Sr2WO5 in #62 by r²SCAN => volume 14 Å³ per atom
V2Cr2C3 in #12, biaxially strained by +1% in the (001) plane by GGA-PBEsol => volume 10 Å³ per atom
In3Ga3NP4As in #1 by HSE => volume 21 Å³ per atom
AuCuF6 in #148 by r²SCAN => volume 14 Å³ per atom
MnSc2HfSe6 in R3 by r²SCAN+rVV10 => volume 24 Å³ per atom
NiAuTe in #216 by r²SCAN => volume 19 Å³ per atom
Ga6PSb5 in #156 by DFT-LDA => volume 26 Å³ per atom
CoPTe in P213 by r²SCAN => volume 17 Å³ per atom
Sr2Pd4Ga3Al in #115 by r²SCAN => volume 20 Å³ per atom
MoO2 in Pa-3 by MACE-MPA-0 (machine-learned potential) => volume 11 Å³ per atom; vs lab value: MoO2 (P21/c): volume 10.83 Å³/atom (diffraction)
Hf2SnC MAX phase in #194 by revPBE+D3 => volume 17 Å³ per atom
Y6AsSe5 in #12 by r²SCAN => volume 24 Å³ per atom
TiHf2NbO8 in #8 by r²SCAN => volume 13 Å³ per atom
Au2TiAl in #225 by r²SCAN => volume 16 Å³ per atom
Tl2Ag2HfTe4 in #12 by HSE => volume 30 Å³ per atom
beta-Ge3N4 in #176, biaxially strained by -2% in the (10-10) plane by r²SCAN => volume 12 Å³ per atom
CaBe2N2 in #140 by r²SCAN => volume 10 Å³ per atom; vs lab value: volume 10.64 Å³/atom (diffraction)
MoSi2-type Au2Al by r²SCAN => volume 16 Å³ per atom
Ti2Rh2Cu2InAl in P-4m2 by r²SCAN => volume 15 Å³ per atom
HfTaNb in #156 by GGA-PBEsol => volume 19 Å³ per atom
cubic BaZrO3 by rigid-ion Morse (force field) => volume 15 Å³ per atom; vs lab value: volume 14.73 Å³/atom (diffraction)
TiNi6Ga in #123 by r²SCAN => volume 11 Å³ per atom
MgHf4TiNi6 in #44 by CHGNet 0.3.0 (machine-learned potential) => volume 15 Å³ per atom
Ni3ZnSi2 in P6/mmm by r²SCAN => volume 13 Å³ per atom
Os in P63/mmc by AM05 => volume 14 Å³ per atom; vs lab value: volume 13.98 Å³/atom (diffraction)
TiFeNiZn in #216 by r²SCAN => volume 13 Å³ per atom
Cu2ZnSnSeSTe2 in #8 by PET-MAD-S 1.6 (machine-learned potential) => volume 25 Å³ per atom
AgCrVO4 in #129 by r²SCAN+U => volume 12 Å³ per atom
Li2PtSn in F-43m by GGA-PBEsol => volume 15 Å³ per atom
Nb2CoIrNi8 in #115, +1.6% uniaxial strain parallel to [100] by PET-OMat-S (machine-learned potential) => volume 12 Å³ per atom
Rb2Ag2SnCl6 in #12 by r²SCAN+rVV10 => volume 30 Å³ per atom
PdAl4Si in #123 by GGA-PBEsol => volume 17 Å³ per atom